{"compound": "cubic Ni8RuS8", "space_group": "Fm-3m", "method": "r2SCAN meta-GGA", "colour CIELAB (L*)": 80, "colour CIELAB (a*)": -1, "colour CIELAB (b*)": 0.00, "colour CIELAB (C*)": 1}
{"compound": "cubic RbKZnSe", "space_group": "F-43m", "method": "DFT (PBEsol)", "remark": "doubtful", "Poisson's ratio (Hill average)": 0.275}
{"compound": "monoclinic C6HBr2N3O6", "space_group": "C2", "system": "4.5 GPa", "method": "r²SCAN+D3(BJ)", "longest distance from C to its first shell of neighbours [Å]": 1.465, "change in volume [%]": -16.24}
{"compound": "orthorhombic SrNi3B", "space_group": "Imma", "method": "r2SCAN meta-GGA", "elastic Debye temperature [K]": 387.3}
{"compound": "TaNbCo2Si2", "space_group": "P-4m2", "system": "-1.5% biaxial strain in the (001) plane", "method": "WC", "energy relative to the unstrained cell [meV/atom]": 8.446, "mean in-plane stress, positive in tension [GPa]": -6.288}
{"compound": "BiGaO2S", "space_group": "P4mm", "system": "electrons", "method": "HSE06+SOC", "highest power factor over relaxation time (with a coefficient of at least 100 microvolt per K, 300 K) [×10¹⁰ W/(m K² s)]": 2.4, "highest power factor over relaxation time (with a coefficient of at least 100 microvolt per K, 600 K) [×10¹⁰ W/(m K² s)]": 7.1, "highest power factor over relaxation time (with a coefficient of at least 100 microvolt per K, 900 K) [×10¹⁰ W/(m K² s)]": 17}
{"compound": "monoclinic CsSc5S8", "space_group": "C2/m", "method": "r²SCAN shifted to the HSE06 gap", "refractive index at long wavelengths": 2.44, "electronic permittivity": 5.98, "refractive index at 589 nm": 2.63, "birefringence at long wavelengths": 0.117, "birefringence at 589 nm": 0.159, "onset of direct absorption at 1 per μm [eV]": 2.97}
{"compound": "A15 Zr3Au", "system": "(111) plane strained biaxially by +3%", "method": "DFT (PBEsol)", "volume [Å³/atom]": 20.7, "observed": "unstrained Zr3Au (Pm-3n): volume 20.64 Å³/atom (diffraction)"}
{"compound": "Ca3Pt4Sn4", "space_group": "I-43m", "method": "r2SCAN meta-GGA", "plasma frequency [eV]": 3.23, "rms Fermi velocity [×10⁵ m/s]": 4.43, "resistivity times mean free path [×10⁻¹⁶ Ω m²]": 22.5}
{"compound": "Rh7Zn5B3", "space_group": "Pmma", "method": "r2SCAN meta-GGA", "resistivity times mean free path along worst axis [×10⁻¹⁶ Ω m²]": 56.9}
{"compound": "monoclinic ordered ScHf1.5Zr0.5N3", "space_group": "C2/m", "method": "r2SCAN meta-GGA", "states at Fermi level with spin-orbit coupling [per eV per atom]": 0.26, "cohesive energy with spin-orbit coupling [eV/atom]": 7.08}
{"compound": "rhombohedral LuCuO2", "space_group": "R-3m", "method": "HSE06 hybrid DFT", "electronic permittivity": 4.19, "refractive index": 2.05, "birefringence": 0.150, "reflectance below the gap": 0.118, "electronic polarisability [Å³ per formula unit]": 7.12}
{"compound": "tetragonal ordered Cd0.25Hg0.5Zn0.25Te", "space_group": "P-4m2", "system": "neutral Cd_Zn, 32-atom supercell, referenced to the pure elements", "method": "r2SCAN meta-GGA", "formation energy [eV]": -0.05}
{"compound": "BaAu3Bi3", "space_group": "P63/m", "method": "r2SCAN meta-GGA", "density [g/cm³]": 11.21, "energy above competing phases [meV/atom]": 21, "cohesive energy [eV/atom]": 3.11, "states at Fermi level [per eV per atom]": 0.28}
{"compound": "BaMg2P2", "space_group": "P-3m1", "system": "Ba on Mg's site, in the growth that favours it most", "method": "r²SCAN+rVV10 with HSE06 band edges", "formation energy with Fermi level at valence band top (charge +1) [eV]": 1.69, "formation energy with Fermi level at valence band top (charge 0) [eV]": 1.79}
{"compound": "trigonal K2GeF6", "space_group": "P-3m1", "system": "Ge_i", "method": "r²SCAN with HSE06 band edges", "zero phonon line (hole capture at charge 0) [eV]": 4.73, "relaxation energy (hole capture at charge 0) [eV]": 1.73, "mean phonon energy (hole capture at charge 0) [meV]": 44, "lower bound on the Huang Rhys factor (hole capture at charge 0)": 38.8, "classical barrier to nonradiative capture (hole capture at charge 0) [eV]": 1.31, "emission peak if radiative (hole capture at charge 0) [eV]": 3.00}